| Formula | Symmetry | System | Theory | Result | expt. |
|---|---|---|---|---|---|
| CsSmTe2 | R-3m | - | r²SCAN+rVV10 shifted to the HSE06 gap | refractive index n (λ → ∞) 2.48; high-frequency dielectric constant 6.13; refractive index at a wavelength of 589 nm 2.79; long-wavelength refractive-index anisotropy 0.125; optical anisotropy Δn (589 nm) 0.240; direct absorption onset at α = 1 μm⁻¹ 2.70 eV | - |
| CeYTe3 | Cmcm | - | hybrid DFT (HSE06) | calculated smallest direct gap 1.16 eV | - |
| MgIn2S4 | P-1 | - | hybrid DFT (HSE06) | calculated electronic band gap of a single layer 2.95 eV | - |
| RbAuI3 | C2/m | - | DFT (r2SCAN) | lattice constant a 13.516 angstrom; b lattice parameter 7.999 angstrom; c-axis lattice parameter 8.834 angstrom; beta 118.03 ° | a = 13.447, b = 7.873, c = 8.767 Å (single crystal, 200 K, single-crystal X-ray diffraction, on the paper's own axes) |
| chalcopyrite ZnSnAs2 | - | biaxially strained by +1% in the (001) plane, cell otherwise fixed | DFT (PBEsol) | lowest ω_opt(Γ) (< 0 if imaginary) 61.22 1/cm | - |
| MgIn2Po4 | I-42m | (101) slab, 5.7 Å thick film | DFT (r2SCAN) | E_vac − E_VBM 5.41 eV | - |
| Er3Co2Ge4 | C2/m | - | DFT (r2SCAN) | shortest Co–Ge distance 2.34 angstrom; shortest Er–Co distance 2.85 angstrom; shortest Er–Ge distance 2.93 angstrom | - |
| PbSnO4 | Cmmm | - | DFT (r2SCAN) | formation energy from the elements -1.40 eV per atom | - |